DFT results

crystal  space group  system  method  remark  result  lab value
tetragonal VFe3Ni12  P4/mmm  -  DFT (r2SCAN)  -  maximum local spin magnetic moment μ_spin within a sphere 3.24 Bohr magnetons  -
MgS(100) [Fm-3m]/CdS(100) [F-43m] interface  -  -  r²SCAN+rVV10 with HSE06 band edges  -  hole barrier from the film into the substrate -0.403 eV; electron barrier from the substrate into the film 1.32 eV  -
monoclinic C12H30I4N2  C2/m  under 1.5 GPa pressure  DFT (r2SCAN)  -  atomic volume 10 Å³/atom  C12H30I4N2 (C2/m) at ambient pressure: volume = 11.72 Å³/atom (295 K, diffraction)
α-Li5AlO4  -  Mg at the Al position (Mg(Al))  r²SCAN with HSE06 band edges  further charges may be stable  number of singly occupied orbitals in the 0 charge state 1; number of singly occupied orbitals in the -1 charge state 0.00  -
monoclinic Ba7Ca2Mn3Cr2O20  C2/m  -  r²SCAN+U and PBEsol+U  has imaginary modes  high-frequency dielectric constant 4.74; n 2.18; linear birefringence 0.132; sub-bandgap reflectance 0.137; electronic polarizability 66.9 Å³ per formula unit; largest ωLO among the polar modes 933 cm⁻¹  -
trigonal AgScSe2  P-3m1  -  strained cells' stresses (r²SCAN)  -  longitudinal modulus used as AMSET input 98 GPa  -
trigonal CsScMo2O8  P-3m1  Mo-on-Sc antisite defect (Mo(Sc)), in the growth regime where the defect forms most readily  r²SCAN with HSE06 band edges  further charges may be stable  defect formation energy at mid-gap -0.12 eV  -
monoclinic CMn2  C2/m  parallel magnetic moments  WC  -  net spin moment 1.2 μ_B/atom  -
SnO(001) [P4/nmm]/AlP(100) [F-43m]  -  -  r²SCAN+rVV10  -  ideal work of separation (W_sep) 0.754 J/m^2; shortest nearest-neighbour distance across the interface 2.82 Å; interfacial dipole -1.20 eV  -
Sb(0001) coating on NaTaO3(120)  -  -  r²SCAN+rVV10 with HSE06 band edges  -  φBn 0.22 eV  -
orthorhombic Cs3CrF7  Pbam  -  r²SCAN+U  -  VB effective density of states at room temperature 1.6e+21 cm⁻³; energy offset ΔE to the next same-spin valence band 0.00 eV; depth of the opposite-spin valence-band top below the VBM 0.00 eV  -
cubic Nb6CrGa  Pm-3  -  DFT (r2SCAN)  -  atomic volume 17 Å³/atom  -
wurtzite AlAs  P63mc  under 3 GPa pressure  HSE03  -  calculated band-gap energy 2.2 eV  AlAs (cubic, F-43m) at ambient pressure: band gap = 2.16 eV (indirect)
cubic Ti4Ru7Sb6  Im-3m  -  DFT (r2SCAN)  -  reflectance (λ = 450 nm) 53 %; reflectance (λ = 550 nm) 57 %; reflectance (λ = 633 nm) 52 %; reflectance (λ = 650 nm) 51 %  -
monoclinic NiCo2O6  C2/m  -  r²SCAN+U+rVV10  -  exfoliation energy per unit area 22.5 meV/Å²; E_exf 51 meV/atom; monolayer ionization energy 8.81 eV; monolayer electron affinity χ 7.14 eV  -
orthorhombic Ti3Ni5  Ibam  -  DFT (r2SCAN)  -  L* value 79; redness (a*) 1; yellowness (b*) -3; CIELAB chroma C* 3  -
trigonal Pa2NpO6  P-3m1  -  hybrid DFT (HSE06)  -  calculated band-gap energy 0.2 eV  -
tetragonal TaNi8  I4/mmm  -  DFT (r2SCAN)  -  per-atom electron population of the occupied Ta(5d) states 4.1; mean energy of the filled tantalum 5d states measured from the Fermi level -3.64 eV; per-atom electron population of the occupied Ni(3d) states 8.8; mean energy of the filled nickel 3d states measured from the Fermi level -2.15 eV  -
rhombohedral GeNb3(PO4)6  R3  -  hybrid DFT (HSE06)  -  calculated band-gap energy 0.7 eV  -
SiGe  P-6m2  -  WC  -  shear modulus (VRH average) 53.07 GPa; E_VRH 130.1 GPa; elastic tensor component C11 160.2 GPa; elastic tensor component C12 46.18 GPa; elastic tensor component C13 28.29 GPa  -
Al4SbAs3  P-43m  -  r²SCAN+rVV10  -  electron DOS mass mde 0.21 m_0; conduction-band effective DOS at room temperature 2.5e+18 cm⁻³; energy separation between the two lowest conduction bands 0.60 eV; effective mass of holes 0.48 m_0; DOS effective mass m*_DOS (holes) 1.7 m_0; VB effective density of states at room temperature 5.6e+19 cm⁻³  -
2H-CuAlO2  P63/mmc  +2% biaxial strain in the (11-20) plane, other dimensions held  DD-RSH-CAM  -  calculated band-gap energy 4.0 eV  -
rhombohedral ordered Ba0.5Sr0.5Cd  R3m  -  DFT (r2SCAN)  -  mean density of states in a window of roughly ±0.2 eV centred on EF 0.830 states/eV per atom; Fermi velocity averaged over the Fermi surface 3.506 10⁵ m/s; shear modulus (VRH average) 8.18 GPa; E_VRH 20.79 GPa; elastic tensor component C11 42.90 GPa; elastic tensor component C12 14.31 GPa  -
rhombohedral Ca3TaNb3N8  R-3m  -  DFT (r2SCAN)  -  L* value 61; redness (a*) -4; yellowness (b*) -7; CIELAB chroma C* 8  -